First-principles data

| formula | symmetry | system | method | result | experimental value |
|---|---|---|---|---|---|
| Ni4RuSi10 | R-3m | Ge_{Si} defect (site 4 of 5), x_Ge = 10% | PBEsol | unit-cell parameter a 3.844 Å; cell length c 47.73 Å; doped-site bond distance d_avg, averaged over the 10 nearest neighbours 2.626 Å; volume change per atom 1.623 % | - |
| In3AlP4 | R-3m | -1.5% uniaxial strain along [0001] | r2SCAN | unit-cell parameter a 3.827 Å; cell length c 36.83 Å; volumetric mass density 5.282 g/cc; ⟨d_NN⟩ 2.661 Å; distance from phosphorus to the closest atom in its first coordination shell 2.568 Å; distance from phosphorus to the furthest atom in its first coordination sphere 2.764 Å | - |
| LiLuF4 | I41/a | - | HSE06+D3 | unit-cell parameter a 5.086 Å; cell length c 10.515 Å | a = 5.132, c = 10.59 Å (scheelite type) |
| In2Na2GeS6 | Cc | - | HSE06 | unit-cell parameter a 12.212 Å; b 7.944 Å; cell length c 12.412 Å; crystallographic angle β 108.61 degrees | a = 12.165, b = 7.821, c = 12.236 Å (single crystal, 293 K, single-crystal X-ray diffraction, on the paper's own axes) |